DFT results

Al7BN8 [Cm], Hf on Al's site, site 4b at 0.34 0.24 0.17 by HSE -> zero phonon line (hole capture at charge 0) 3.75 eV, relaxation energy (hole capture at charge 0) 1.09 eV, mean phonon energy (hole capture at charge 0) 82 meV, lower bound on the Huang Rhys factor (hole capture at charge 0) 13.3, classical barrier to nonradiative capture (hole capture at charge 0) 1.63 eV, emission peak if radiative (hole capture at charge 0) 2.66 eV
La2Te4O11 [C2/c], absolute temperature 300 K by r²SCAN -> lattice thermal conductivity (a) 2.0 W/(m K), lattice thermal conductivity (b) 1.4 W/(m K), lattice thermal conductivity (c) 1.6 W/(m K)
intermetallic FeGa3 [P4_2/mnm], +0.75% uniaxial strain parallel to [100] by rSCAN -> computed band gap 0.55 eV
Ta3GeB [Cmcm] by r²SCAN -> electrons per atom (filled shells, B 2p) 2.6, band centre from the Fermi level (filled shells, B 2p) -3.59 eV
BaPd5Sb2 [Immm] by r²SCAN -> density 9.06 g/cm³
Mg2HgZnS4 [I-42m] by r²SCAN (remark: signs depend on the cell's orientation) -> Pockels coefficient (r63) 4.20 pm/V, Pockels coefficient (r41) 2.93 pm/V
delta-AuSn [P6_3/mmc], biaxially strained by +1.2% in the (0001) plane by PET-OMat-S (machine-learned potential) -> lowest optical phonon at the zone centre (negative if imaginary) 39.25 cm⁻¹
γ-P3N5, absolute temperature 300 K by r²SCAN -> lattice thermal conductivity (a) 190 W/(m K), lattice thermal conductivity (b) 44 W/(m K), lattice thermal conductivity (c) 31 W/(m K)
HgCd3Cl8 (mercury cadmium chloride) [R-3m], Mn(Cd) center, assuming phase equilibrium with the bulk decomposition products by r²SCAN+rVV10 with HSE06 band edges -> formation energy with Fermi level at valence band top (charge +2) -1.64 eV, formation energy with Fermi level at valence band top (charge -2) 7.04 eV, formation energy with Fermi level at valence band top (charge -3) 11.67 eV
RbTiVS4 [Cm] by r²SCAN -> Neel temperature 73 K, mean field temperature 210 K, Curie Weiss temperature 137 K, magnon bandwidth 99 meV, fastest magnon speed 12 km/s
Cs3Ba(PO4)Te [Pmc2_1] by HSE -> energy of formation -2.19 eV/atom
MoTeO6 [R-3], Vac(O) center by DD-RSH-CAM (remark: further charges may be stable) -> transition level above valence band (+2/0) 2.26 eV, transition level below conduction band (+2/0) 1.20 eV
TlSn2MoF8 (thallium tin molybdenum fluoride) [P-1] by r²SCAN+U -> electron density of states mass 0.51 m_e, effective density of conduction states at 300 K 9.2e+18 per cm³, distance to the next conduction band of its spin 0.70 eV, distance to the conduction bottom of the other spin 0.11 eV, hole mass 1.8 m_e, hole density of states mass 1.2 m_e
Cs2PtH6 (cesium platinum hydride) [Fm-3m] by r²SCAN -> highest polar longitudinal frequency 1770 cm-1
zinc-blende GaSb, interstitial calcium (Ca(i)) diffusion, q=+2 by r²SCAN -> migration barrier (in all three dimensions) 1.49 eV
CaTmCuSe3 (calcium thulium copper selenide) [Cmcm] by r²SCAN shifted to the HSE06 gap -> refractive index at 589 nm (along a) 2.86, refractive index at 589 nm (along b) 2.79, refractive index at 589 nm (along c) 2.83
rock-salt NiO, FM state by DFT-LDA -> density of states within about 0.4 eV of the Fermi level 1.002 states/eV per atom, largest spin moment on one atom 0.000 μB; vs experiment: NiO (Fm-3m): ordered moment 2.2 μB (for Ni, 300 K, magnetic X-ray scattering)
Ba2Y(BO3)2Cl [P21/m] by r²SCAN -> mean phonon frequency (Ba) 95 cm-1, mean phonon frequency (Y) 198 cm-1, mean phonon frequency (B) 900 cm-1, mean phonon frequency (O) 459 cm-1, mean phonon frequency (Cl) 123 cm-1
La2Rh6GeB [Pmmn] by r²SCAN -> quadrupole coupling size (Ge) 10.6 MHz, highest NQR line (Ge) 1.76 MHz, field gradient Vzz (B) 0.31 ×10²¹ V/m², field gradient's asymmetry (B) 0.60, quadrupole coupling size (B) 0.301 MHz, highest NQR line (B) 0.159 MHz
intermetallic Li2Ag4InGa [P4/mmm] by r²SCAN -> interband ε2 (3 eV) 9.8, interband ε2 (5 eV) 4.4
hexagonal perovskite Ba5Nb4O15, absolute temperature 600 K by r²SCAN -> lattice thermal conductivity (a) 1.9 W/(m K), lattice thermal conductivity (b) 1.9 W/(m K), lattice thermal conductivity (c) 1.4 W/(m K)
CeCoPH [P4/nmm] by r²SCAN -> reflectance (450 nm) 38 %, reflectance (550 nm) 51 %, reflectance (633 nm) 50 %, reflectance (650 nm) 49 %
NaCl-type BaO, +4.5% shear, axes [001] and [110] by rMGGAC (remark: doubtful) -> mean electron mass 0.50 m_e; vs experiment: unstrained BaO (phase not stated): electron mass 0.59 m_e (600 K, Hall mobility)
intermetallic Ba2IrGa [R3m] by r²SCAN+rVV10 -> plasma frequency 2.63 eV, rms Fermi velocity 3.19 ×10⁵ m/s, resistivity times mean free path 25.2 ×10⁻¹⁶ Ω m², lowest plasma frequency 1.81 eV, highest plasma frequency 2.95 eV, resistivity times mean free path along best axis 19.9 ×10⁻¹⁶ Ω m²